Computed values

r2SCAN gives Mg4NiRh (Cmmm) a volume of 16.8 Å³/atom.
r2SCAN gives orthorhombic Sc₂BaS₄ (Cmcm, #63) (at 600 kelvin) a median mean free path (MFP) of heat-conducting phonons of 8.0 nm, a thermal-conductivity-weighted median phonon group velocity of 2.6 km s⁻¹ and a median lifetime of heat-carrying phonons of 3.3 ps.
rVV10 gives rhombohedral Ge₃Bi₂Te₆ (R3m, #160) ([112̄0] axis strained uniaxially by +0.75%) a volume of 32.5 Å³/atom. In the lab, unstrained Ge3Bi2Te6 (R3m) shows a volume of 28.37 Å³/atom (diffraction).
PET-OMat-S (machine-learned potential) predicts that the (001) surface plane of orthorhombic Pt₂W (Cmcm, #63) (t_film = 9.0 Å) has a γ_surf of 1.89 J/m2.